r²SCAN+rVV10 predicts that magnesium fluoroborate (C2/m, monoclinic) has a G of 12.2 GPa, a Young's modulus of 30.5 GPa, a lateral contraction ratio ν of 0.25, a ρ of 2.66 g/cm³, a K of 15.7 GPa and a Ranganathan–Ostoja-Starzewski anisotropy index of 3.9.

DFT-HSE06 predicts that SrSnTeO6 (P312) has a calculated minimum direct band gap of 4.72 eV, a calculated band-gap energy (incl. SOC) of 4.59 eV and a calculated smallest same-k valence-to-conduction gap with SOC of 4.72 eV.

DFT (LDA) gives Ag2CdSnS4 (Pm) a lowest q = 0 optical phonon frequency ν$_{opt}$ (minus sign if imaginary) of 24.25 1/cm.

QSGW with the vertex gives Tl2CdSnSe4 (I-42m) (on the r2SCAN+rVV10 structure) a calculated minimum direct band gap of 1.69 eV. In experiments on it, the band gap is 1.39 eV (optical).

r²SCAN+rVV10 gives magnesium cadmium tin phosphide (MgCdSn$_{2}$P$_{4}$) (I-4, tetragonal) (at 300 K) a lattice component of thermal conductivity (κ$_{l}$) of 15 W/mK, a lattice thermal conductivity without isotope scattering of 15 W/mK, a polycrystalline lattice thermal conductivity (100 nm grain size) of 4.8 W/mK, a lattice component of thermal diffusivity of 9.8 mm²/s, a constant-volume heat capacity of 1.48 MJ/(m³ K) and a specific-heat-weighted anharmonic phonon linewidth in percent of frequency of 0.59.

DFT-r2SCAN gives bismuth ruthenium oxide (Bi$_{2}$RuO$_{5}$) (P2$_{1}$/c, monoclinic) a pressure coefficient of the band gap dE_g/dP of -12.9 meV/GPa, a calculated volume deformation potential of the band gap a$_{V}$ of 0.95 eV, a calculated derivative of the smallest direct gap with respect to ln V of 1.05 eV, a slope of ln(magnetic moment) vs. ln(volume) of 0.45 and a K of 73.6 GPa.

DFT-r2SCAN gives Re$_{3}$S$_{4}$Cl (P2$_{1}$/c, monoclinic) a formation energy of -0.74 eV per atom.

r²SCAN+rVV10 gives rubidium tetrachloroaurate(III) (C2/c, monoclinic) an effective electron mass at 3° to the a direction of 2.6 mₑ, an electron effective mass along the b axis of 10 mₑ and an electron effective mass m$_{e}$* at 3° from the (001) normal of 34 mₑ.

DFT-HSE06 gives HfOSe (P4/nmm, tetragonal) (on the lattice of HfOS) a calculated lowest direct band-gap energy E$_{dir}$ of 1.239 eV.

r²SCAN with spin–orbit coupling predicts that CrNiPt$_{3}$ intermetallic (Cmcm, orthorhombic) has a magnetocrystalline anisotropy constant of 3.86 MJ/m³ and a MCA energy of 0.84 meV per magnetic atom.

DFT-r2SCAN predicts that lithium metahafnate (C2/c, monoclinic) has a frequency of the most intense IR-active phonon of 206 1/cm, an integrated intensity of the strongest infrared absorption band of 689 km/mol, an IR intensity summed over all modes of 5090 km/mol and a highest polar LO phonon frequency of 813 1/cm.

r²SCAN+rVV10 gives cesium copper antimonide (Cs$_{2}$CuSb) (Cmcm, orthorhombic) a calculated smallest same-k valence-to-conduction gap with SOC of 1.57 eV.

r²SCAN+rVV10 predicts that Bi2AsS2 (C2/m) has an incompressibility of 38 GPa.

DFT-HSE06 predicts that YPd$_{2}$Al intermetallic (P6$_{3}$/mmc, hexagonal) has a lowest q = 0 optical phonon frequency ν$_{opt}$ (minus sign if imaginary) of 73.37 1/cm.

r²SCAN+rVV10 predicts that La4BBr5 (C2/m) has an unscreened intraband plasma energy of 1.92 eV, a minimum principal-axis bare plasma energy ħω_p,min of 0.87 eV, an energy of the lowest plasmon mode of 10.21 eV, an α$_{s}$ (opaque sample) of 75 %, a visible light transmittance of a 10 nm film of 70 % and a hyperbolic bandwidth of 0.29 eV.

r²SCAN+U gives barium nickel tantalate (P-3m1, trigonal) a mean on-site interatomic force constant (IFC) for Ba of 117 N/m, a mean on-site interatomic force constant (IFC) for Ni of 153 N/m, a mean on-site interatomic force constant (IFC) for Ta of 506 N/m and a mean on-site interatomic force constant (IFC) for O of 188 N/m.

TASK gives Ta$_{2}$Pt$_{2}$AlIn intermetallic (P-4m2, tetragonal) a harmonic mean of the directional hole effective masses of 0.237 mₑ.

PBE0 gives a complex of the Al vacancy and Al-site Mg in rhombohedral lanthanum aluminium oxide (R-3c, rhombohedral) (remark: the host may rearrange around Mg_Al–v_Al(0); the host may rearrange around v_Al(+1); a level of Mg_Al–v_Al may be missing) a complex binding energy for (Mg$_{Al}$–V$_{Al}$)$^{0}$ formed from Mg$_{Al}^{-1}$ + V$_{Al}^{+1}$ (energy released on pairing) of 1.15 eV.

r²SCAN+rVV10 shifted to the HSE06 gap gives Ba2N2Se (C2/c) a calculated onset–gap separation (E$_{onset}$ − E$_{gap}$) of 0.16 eV, a photon energy hν at the 10 per micron onset of direct absorption of 1.70 eV and an ideal solar cell efficiency for a 0.5 μm thick absorber with direct absorption only of 27.5 %.

r²SCAN with spin–orbit coupling gives Sn2SeS (Pmc21) a spin-orbit-induced spin splitting in the valence band of 0.00 meV, a valence-band spin-splitting strength α$_{v}$ of 0.19 eV Å and a magnitude of the conduction-band spin splitting of 27 meV.

DFT-r2SCAN predicts that Cs4V2O3(SO4)4 (P-1) has an electron density-of-states effective mass of 24 mₑ, a conduction-band effective DOS at 300 K of 2.9e+21 per cm³, a splitting between the lowest and second-lowest conduction bands of 0.00 eV, a hole density-of-states effective mass of 24 mₑ, an effective DOS N$_{v}$ (T = 300 K) of 2.9e+21 per cm³ and a VB1–VB2 splitting of 0.00 eV.

r²SCAN+U+rVV10 shifted to the HSE06 gap predicts that cesium copper cobalt chloride (CsCuCo$_{2}$Cl$_{8}$) (R-3, rhombohedral) has a calculated onset–gap separation (E$_{onset}$ − E$_{gap}$) of 0.23 eV, a photon energy hν at the 10 per micron onset of direct absorption of 1.14 eV, an α$_{direct}$ at λ = 589 nm of 13 per μm and an ideal solar cell efficiency for a 0.5 μm thick absorber with direct absorption only of 23.7 %.

DFT-r2SCAN predicts that Zr4FeCo3 (I4/mmm) has a Re ε$_{r}$ at 633 nm wavelength of 9.0 and an imaginary dielectric function ε$_{2}$(633 nm) of 21.

DFT-HSE06 gives BaSi$_{6}$N$_{8}$ (Imm2, orthorhombic) a calculated band-gap energy of 4.52 eV.

r²SCAN+U gives cobalt palladium fluoride (CoPd$_{2}$F$_{9}$) (C2, monoclinic) an EFG V$_{zz}$ (Co) of -8.09 ×10²¹ V/m², a (V$_{xx}$ − V$_{yy}$)/V$_{zz}$ at the Co site of 0.11, a magnitude of the Co quadrupole coupling constant of 82.1 MHz and a highest Co NQR frequency of 17.6 MHz.

DFT-r2SCAN predicts that Y$_{3}$MgAu$_{4}$ intermetallic (R-3m, rhombohedral) has an yttrium 4d density of states at the Fermi energy per eV per yttrium atom of 0.67 and a gold 5d density of states at the Fermi energy per eV per gold atom of 0.067.

DFT-r2SCAN gives MgPd2Ga2 (C2/c) a (ρλ)_max (worst transport axis) of 21.5 ×10⁻¹⁶ Ω m².

DFT-r2SCAN gives TaWO6 (Fm-3m) an elastic constant C$_{11}$ of 571 GPa, an elastic constant C$_{12}$ of 57.9 GPa and an elastic constant C$_{44}$ of 52.0 GPa.

DFT-HSE06 gives manganese vanadium fluoride (Mn$_{2}$VF$_{8}$) (I-42m, tetragonal) a calculated minimum direct band gap of 2.05 eV.

DFT-r2SCAN predicts that LaSc2Pd4Zn (R-3m) has a reflectivity at 450 nm of 40 %, a reflectivity at 550 nm of 40 %, a reflectivity at 633 nm of 60 % and a reflectivity at 650 nm of 63 %.

DFT-r2SCAN gives a TiH$_{2}$ contact on ZnO(10-10) an energy per unit interface area of -3.25 J m⁻².

PET-OMAD-S (machine-learned potential) predicts that B19 MoRh (Pmma) (+2.4% uniaxial strain along [010]) has a lowest q = 0 optical phonon frequency ν$_{opt}$ (minus sign if imaginary) of 97.13 1/cm.